{"compound": "monoclinic CaSb2F12", "space_group": "C2", "method": "r²SCAN+rVV10 and r²SCAN", "strongest Raman line [cm-1]": 620, "strongest Raman line percent of area": 38, "strongest Raman line efficiency [×10⁻⁹ per cm per sr]": 51, "total Raman efficiency [×10⁻⁹ per cm per sr]": 130, "mean electronic permittivity": 2.08}
{"compound": "hexagonal Ca2PtSi3", "space_group": "P6/mmm", "method": "r2SCAN", "states at the Fermi level per eV per atom of its element (Ca 3d)": 0.19, "states at the Fermi level per eV per atom of its element (Pt 5d)": 0.14, "states at the Fermi level per eV per atom of its element (Si 3p)": 0.27}
{"compound": "trigonal In3PSb2", "space_group": "P3m1", "method": "PBEsol", "bulk modulus [GPa]": 48}
{"compound": "Pb2VO4", "space_group": "I4/mmm", "system": "on the lattice of Ba2VO4", "method": "HSE06", "largest spin moment on one atom [μB]": 0.849}
{"compound": "tetragonal FeNiZn2", "space_group": "P4/mmm", "method": "SevenNet-0 (machine-learned potential)", "remark": "doubtful: it relaxed to a cell whose proportions differ from the given one's by over 8%; without LO-TO splitting", "highest zone-center phonon frequency [cm⁻¹]": 218}
{"compound": "MoS2", "space_group": "P63/mmc", "system": "electrons", "method": "HSE06+SOC", "Seebeck coefficient at 300 K (doping 1e+18 per cm³) [μV/K]": -583, "Seebeck coefficient at 300 K (doping 1e+19 per cm³) [μV/K]": -384, "Seebeck coefficient at 300 K (doping 1e+20 per cm³) [μV/K]": -189, "Seebeck coefficient at 300 K (doping 1e+21 per cm³) [μV/K]": -59}
{"compound": "tetragonal V2MoPt", "space_group": "P4/mmm", "method": "r2SCAN", "nearest neighbours (V–Mo) [Å]": 2.61, "nearest neighbours (V–Pt) [Å]": 2.70}
{"compound": "rhombohedral ordered In0.5Al2.5N2As", "space_group": "R3", "method": "PBEsol", "volume [Å³ per atom]": 15.8}
{"compound": "ScZrCoIr", "space_group": "F-43m", "method": "r2SCAN", "formation energy [eV per atom]": -0.75}
{"compound": "monoclinic K3Ho2YSe6", "space_group": "C2/m", "method": "r²SCAN+rVV10", "electron mass (along a) [m_e]": 0.46, "electron mass (along b) [m_e]": 0.46, "electron mass (normal to the ab plane) [m_e]": 0.72}
{"compound": "tetragonal Zr2Pd9Ag", "space_group": "P4/mmm", "method": "r2SCAN", "states at the Fermi level per eV per atom of its element (Zr 4d)": 0.25, "states at the Fermi level per eV per atom of its element (Pd 4d)": 0.31, "states at the Fermi level per eV per atom of its element (Ag 4d)": 0.093}
{"compound": "monoclinic CrPS4", "space_group": "C2/m", "method": "GW (G₀W₀@r²SCAN)", "computed band gap [eV]": 2.34, "experiment": "optical gap = 1.4 eV (optical absorption edge)"}